When CsSbS6 (P21/c) is measured, the band gap is 2.25 eV (experimental gap quoted from McCarthy and Kanatzidis). With HSE06, we obtain for CsSbS6 in P21/c a computed VBM–CBM gap of 2.31 eV. Calculations on Ca₂Ni₅C₃ in No. 127 with r²SCAN yield an ε_1 at 633 nm of -5.4 and an ε″(633 nm) of 13. Calculations on AlNbO4 in I41md (+1.5% shear strain between [001] and [100]) with HSE12s yield a lowest ω_opt(Γ) (< 0 if imaginary) of 96.56 cm^-1. Calculations on RbAg₂PSe₃S in No. 8 with r2SCAN+rVV10 yield a centroid of the occupied Se 4p PDOS (E_VBM = 0) of -3.05 eV, a 3p orbital population per S atom (occupied states) of 4.7 and a centroid of the occupied S 3p PDOS (E_VBM = 0) of -3.55 eV.